Simulation summary

ScGaO3 in C2/m; HSE06, of the electrons alone, at long wavelengths; birefringence Δn 0.080; refraction index 1.898
wurtzite-derived GeMgN2; r2SCAN, of the electrons alone, at long wavelengths; birefringence Δn 0.045; refraction index 2.158
Gd2ZrO5 in Cmcm; HSE06, on the structure from r2SCAN, of the electrons alone, at long wavelengths; birefringence Δn 0.046; refraction index 1.882
LaAsO4 in P6222; r2SCAN0, of the electrons alone, at long wavelengths; birefringence Δn 0.082; refraction index 1.650
B2Cu2SSe3 in Pmn21, no. 31; HSEsol, of the electrons alone, at long wavelengths; birefringence Δn 0.065; refraction index 2.736
6H-SiC in P63mc; HSE06, of the electrons alone, at long wavelengths; birefringence Δn 0.032; refraction index 2.538 [observed: size of the birefringence 0.043 (6-layer polytype, at 589 nm, Thibault's sodium-light value), refractive index 2.67 (α, 6H)]
Bi2O3 in I-43m, no. 217; r2SCAN, of the electrons alone, at long wavelengths; birefringence Δn 0.000; refraction index 2.752 [observed: Bi2O3 (P21/c): refractive index 2.45 (at 589 nm)]
Cd2HgMgS4 in I-42m, no. 121; r2SCANh, of the electrons alone, at long wavelengths; birefringence Δn 0.010; refraction index 2.283
γ-AlHO2 in Cmc21, no. 36; r2SCAN, of the electrons alone, at long wavelengths; birefringence Δn 0.023; refraction index 1.652 [observed: refractive index 1.661 (at 589 nm, greatest principal value, optical mineralogy); AlHO2 (diaspore, Pnma): size of the birefringence 0.048 (at 589 nm, gamma minus alpha)]